{"formula": "Ba3Co10O17 (R-3m, hexagonal axes, Z = 3, 296 K, diffraction)", "source": "experimental", "unit cell volume [Å³]": 1008}
{"formula": "Mo15Se19 (β, R-3c, hexagonal axes, Z = 6)", "source": "experimental", "unit cell volume [Å³]": 4589}